Computed values

With r²SCAN, we obtain for Fe13Ti7O30 (P1) a formation energy of -2.29 eV per atom.

With HSE06, we obtain for Zn_Ga-Ca_Ga in gallium mononitride a total spin moment for q = -1 of 1 μB and a total spin moment for q = -2 of 0 μB.

Calculations on monoclinic CaMnSi2O6 (#15) with r2SCAN+U yield a shear modulus of 57.9 GPa, a Young's modulus of elasticity of 147 GPa, a Poisson's ratio of 0.27, a density of 3.55 g/cm³, a bulk modulus of 101 GPa and an A^U of 0.74. Measurements on it find a density of 3.6 g/cm³ (johannsenite) and a bulk modulus of 97.3 GPa (single crystal, high-pressure single-crystal X-ray diffraction).

Calculations on monoclinic CH6N4O4 (#14) (under 6 GPa pressure) with DD-r2SCANH (remark: doubtful: the step to a band edge, which was taken from another method's bands, may not hold here) yield a calculated band-gap energy of 4.80 eV.

With r²SCAN, we obtain for orthorhombic RbP4N7 (#62) a hole eff. mass (b direction) of 0.87 mₑ and a hole effective mass along [001] of 3.4 mₑ.

Calculations on Ba2CaPt3O6 (Fmmm) with a hybrid's calculation of manganese's light (HSE06 ΔSCF on r2SCAN+U's structure, scaled to measurement) yield a Mn²⁺ photoluminescence (PL) energy of 1.869 eV.

Calculations on monoclinic gallium orthovanadate (#13) with HSE06 yield a min. optical phonon freq. at Γ (imag. as negative) of 97.46 cm⁻¹.

With r2SCAN + SOC, we obtain for orthorhombic BaBi2Se4 (#63) (remark: The undoped crystal's own electrons and holes change the coefficient by 10 μV/K or more up to 10¹⁹ per cm³ at 600 K and up to 10²⁰ at 900 K, and the second set's often at heavier doping and lower temperature too. Those values, of which some even have their sign reversed, hang on the gap, and on giving electrons and holes the same relaxation time. r2SCAN usually makes a gap too narrow. HSE06 gives these bands a gap of 0.38 eV) a conductivity-to-relaxation-time ratio (undoped, c direction, 300 K) of 0.0080 ×10¹⁸ per Ω m s, a conductivity-to-relaxation-time ratio (undoped, c direction, 600 K) of 0.32 ×10¹⁸ per Ω m s and a conductivity-to-relaxation-time ratio (undoped, c direction, 900 K) of 1.2 ×10¹⁸ per Ω m s.